First-principles data

formula & space group & case & functional & remark & result & measured \\
\hline
trigonal Hf$_2$TaC$_3$ (hafnium tantalum carbide) & P$\bar{3}$m1 & - & PBE+SOC & - & DOS near E$_F$ (about ±0.2 eV) 0.236 states/eV per atom & - \\
cubic Fe$_5$Ni$_4$Ge$_4$ (iron nickel germanide) & P$\bar{4}$3m & - & r²SCAN & - & density ρ 7.61 g/cm^3; formation energy ΔE$_{cp}$ relative to the most competing phases 76 meV/atom; cohesive energy (E$_{coh}$) 4.52 eV/atom; Fermi-level density of states 0.33 per eV per atom & - \\
Na3Cu8Se8 & P4/mmm & - & r2SCAN+rVV10 & - & density ρ 5.27 g/cm^3; formation energy ΔE$_{cp}$ relative to the most competing phases 31 meV/atom; cohesive energy (E$_{coh}$) 3.50 eV/atom; Fermi-level density of states 0.48 per eV per atom & - \\
orthorhombic Hf-Zr-Mn compound Hf$_4$Zr$_3$Mn & Pmm2 & under +2.25% shear between [001] and [010] & LDA & - & DOS near E$_F$ (about ±0.2 eV) 1.068 states/eV per atom; spin polarization near E$_F$ 4.58 %; highest spin magnetic moment among all atomic sites 3.079 μ_B & - \\
orthorhombic Sr$_2$CaBr$_6$ (strontium calcium bromide) & Pnma & - & r2SCAN+rVV10 & - & density ρ 3.92 g/cm^3; formation energy ΔE$_{cp}$ relative to the most competing phases 15 meV/atom; cohesive energy (E$_{coh}$) 4.02 eV/atom & - \\
LaHgI5 & C2/m & - & a calculation of effective masses (r2SCAN on HSE06+D3's structure, without spin-orbit coupling) & - & minimum eigenvalue of the hole effective-mass tensor 0.73 mₑ; hole effective mass in the heaviest direction 2.10 mₑ; separation ΔE between the top valence band and the next lower band at the hole band edge 0.31 eV; minimum energy separation to the next conduction band for states near the CBM 0.42 eV; smallest energy separation to the next band among states near the valence band maximum 0.07 eV; energy of the lowest opposite-spin conduction state above the conduction band minimum 0.00 eV & - \\
hexagonal La2O2S & P-3m1 & - & PBEsol+D3 & - & m$_h$* (harmonic average over directions) 1.566 mₑ & - \\
alpha-quartz SiO2 & P3121 & -0.5% biaxial strain in the (0001) plane & PET-OMat-S+D3(BJ) (machine-learned potential) & - & average κ$_L$ at 300 K 8.548 W/(m K); in-plane (⊥ c) lattice thermal conductivity at 300 K 6.245 W/(m K); κ$_{ph}$ ∥ c at 300 K 13.15 W/(m K); average lattice thermal conductivity of the isotopically pure crystal at 300 K 8.571 W/(m K) & unstrained SiO2 (low quartz, P3121): thermal conductivity = 6 W/(m K) (single crystal, in the basal plane, 298 K), thermal conductivity = 10 W/(m K) (single crystal, along c, 298 K); unstrained SiO2 (quartz, P3121): thermal conductivity = 9 W/(m K) \\
monoclinic Tl$_3$ScF$_6$ (thallium scandium fluoride) & P2$_1$/c & - & PBE0 & - & formation energy -2.78 eV/atom & - \\
tetragonal ordered Ga$_{0.5}$Al$_{0.5}$Sb & P$\bar{4}$m2 & - & LDA & - & formation energy -0.13 eV/atom & - \\
B2 HfRu & - & - & GGA-PBEsol & - & bulk resistivity at room temperature 5.5 μΩ cm & - \\
(11$\bar{2}$0) trigonal CdZnSeTe surface & P3m1 & 4.3 Å thick film & GGA-PBE & - & computed band gap 2.41 eV & - \\
hexagonal YbAgAs (ytterbium silver arsenide) & P$\bar{6}$2m & - & r²SCAN & - & formation energy -0.91 eV/atom & - \\
AlGe2O5(OH) & Pnma & gap: G0W0, wavelength: 589, thickness: 500 & r2SCAN with independent particles and G0W0's gap & - & polarization anisotropy of the absorption onset 1.01 eV; α(589 nm) 0.00 per μm; maximum theoretical power conversion efficiency (PCE) of a solar absorber layer 500 nm thick 0.0 %; ion-clamped dielectric constant within the independent-particle approximation (IPA) 3.19; Abbe number V$_d$ 75.6 & - \\
B1 TaC & - & +1.6% (001) biaxial strain & GGA-PBEsol & - & lowest Γ-point phonon frequency excluding acoustic modes (imaginary reported as negative) 507.5 cm⁻¹; ρ$_{ph}$(300 K) along c 15.00 μΩ cm; λ 0.872; electron mean free path at 300 K 4.029 nm & unstrained TaC (Fm-3m): electron–phonon coupling constant = 0.62; unstrained TaC (cubic (A1), Fm-3m): resistivity = 25 μΩ cm \\
RbHgAs & P63/mmc & - & r2SCAN+rVV10 & - & computed band gap 0.00 eV & - \\
tetragonal In$_4$AlPSb$_4$ & P4mm & - & GGA-PBEsol & - & V/N 25.8 Å³ per atom & - \\
tetragonal Nb-Rh compound Nb$_9$Rh & P4/mmm & - & GGA-PBE & - & formation energy -0.09 eV/atom & - \\
trigonal LiVCl$_3$ (lithium vanadium chloride) & P$\bar{3}$1m & - & r2SCAN+U+rVV10 & - & maximum magnetic moment on an individual atom 2.46 μ_B; spontaneous magnetization 0.00 T; E(lowest non-FM order) − E(FM) -132.8 meV per magnetic atom & - \\
L12 Au$_3$Ag & Pm$\bar{3}$m & - & GGA-PBEsol & - & bulk resistivity at room temperature 3.0 μΩ cm & - \\
CdHgZr2S6 & R32 & +0.8% biaxial strain in the (0001) plane & LDA & doubtful & m$_h$* (harmonic average over directions) 0.398 mₑ & - \\
ThOSe & P4/nmm & (100) surface, 4.0 Å film & HSE & - & computed lowest direct bandgap 3.979 eV & bulk ThOSe (P4/nmm): band gap = 1.65 eV (single crystal, single-crystal optical absorption) \\
(11$\bar{2}$0) rhombohedral ZnSnCTe surface & R3m & 3.8 Å thick film & GGA-PBEsol & - & surface IP 5.07 eV & - \\
zinc-blende ZnO & - & P = 4 GPa & GGA-PBEsol & without LO-TO splitting & highest Γ-point phonon frequency 407 cm⁻¹ & ZnO (P63mc): highest zone-centre phonon = 552 cm⁻¹ (the silent B1 mode, at 10 K, by inelastic neutron scattering, on a single crystal) \\
(010) orthorhombic Ca-Au compound Ca$_2$Au$_3$ surface & Cmcm & - & GGA-PBE & - & work function φ 2.75 eV & - \\
antifluorite Ca$_2$Si & - & - & HSE06, of the electrons alone, at long wavelengths & - & optical birefringence 0.000; n 3.040 & Ca2Si (Pnma): refractive index = 3.53 (film, transmission and reflection spectra) \\
tetragonal LaSbTe & P4/nmm & - & r²SCAN & - & bulk modulus B$_0$ 57 GPa & - \\
orthorhombic PbZnOF$_2$ & Cmcm & - & r2SCAN+rVV10 & - & density ρ 7.93 g/cm^3; formation energy ΔE$_{cp}$ relative to the most competing phases 95 meV/atom; cohesive energy (E$_{coh}$) 4.01 eV/atom & - \\
tetragonal RbNaO (rubidium sodium oxide) & P4/nmm & - & r²SCAN & - & density ρ 3.88 g/cm^3; formation energy ΔE$_{cp}$ relative to the most competing phases -6 meV/atom; cohesive energy (E$_{coh}$) 2.77 eV/atom & - \\
orthorhombic RbNaHfF$_6$ (rubidium sodium hafnium fluoride) & Pna2$_1$ & - & r²SCAN & - & static k value 5.6 & - \\
trigonal MgSb$_2$O$_6$ & P$\bar{3}$1m & - & HSE & - & computed band gap 4.23 eV & MgSb2O6 (P42/mnm): band gap = 4.05 eV (powder, UV-vis diffuse reflectance) \\
tetragonal BaMnO$_4$ (barium manganese oxide) & I4$_1$/a & - & r²SCAN & - & density ρ 4.58 g/cm^3; cohesive energy (E$_{coh}$) 4.95 eV/atom; Fermi-level density of states 0.36 per eV per atom & BaMnO4 (Pnma): density = 4.85 g/cm³ (298 K) \\